Computed values

HSE06 predicts that Li7NbO6 (R3) has a calculated least direct gap of 5.70 eV, a calculated band gap with spin-orbit coupling of 5.47 eV, a density of 3.10 g/cm³ and an energy above competing phases of 37 meV/atom.
r2SCAN gives BaLaNpO6 (P-31c) a calculated least direct gap of 1.48 eV and a calculated band gap with spin-orbit coupling of 1.16 eV.
HSE06 predicts that Cd2 In1 Li1 Se4 (Cm, No. 8) has a calculated least direct gap of 1.67 eV and a calculated band gap with spin-orbit coupling of 1.56 eV.
HSE06 predicts that BaH6F8 (P-62c) has a calculated least direct gap of 10.13 eV and a calculated band gap with spin-orbit coupling of 10.11 eV.
r2SCAN+rVV10 predicts that Rb3InNp2S6 (C2/m) has a calculated least direct gap of 0.43 eV.
Experimentally, Sm4GaSbS9 (Aea2) has an optical gap of 2.23 eV (orthorhombic). PBEsol-1/2 predicts that Sm4GaSbS9 (Aea2) (on the r2SCAN structure) (remark: 4f levels left out) has a calculated least direct gap of 3.23 eV.
HSE06 gives Au2 Cu1 P1 S4 (P1, No. 1) a calculated least direct gap of 2.21 eV, a calculated band gap with spin-orbit coupling of 1.65 eV and a calculated least direct gap with spin-orbit coupling of 2.11 eV.
HSE06 gives CrSCl (R3m) a calculated least direct gap of 3.26 eV.
In experiments on MgZn3Te4 (alloy, F-43m), the band gap is 2.4 eV (UV-vis-NIR transmittance). r2SCAN+rVV10 predicts that MgZn3Te4 (I-42m) has a calculated least direct gap of 2.01 eV.
r2SCAN predicts that Ga1 La3 O6 (Cmc2$_1$, No. 36) has a calculated least direct gap of 4.55 eV.
HSE06 gives Ba2 Co3 N2 (Cmce, No. 64) a calculated least direct gap of 0.17 eV.
r2SCAN+rVV10 gives Ga1 In1 S2 Te2 Zn1 (C2, No. 5) a calculated least direct gap of 1.37 eV and a calculated band gap with spin-orbit coupling of 1.26 eV.
HSE06 gives Cl12 Na2 Pb5 (C2/m, No. 12) a calculated least direct gap of 3.99 eV and a calculated band gap with spin-orbit coupling of 3.09 eV.
HSE06 gives Cl6 In1 Np1 Pb1 (P$\bar{3}$1c, No. 163) a calculated least direct gap of 3.44 eV.
HSE06 predicts that C$_{10}$H$_{10}$Br$_2$O$_6$ (Cc, No. 9) has a calculated least direct gap of 3.71 eV and a calculated band gap with spin-orbit coupling of 3.71 eV.
HSE06 predicts that Mo1 O8 Rb2 (P2$_1$/c, No. 14) has a calculated least direct gap of 3.32 eV and a calculated band gap with spin-orbit coupling of 3.26 eV.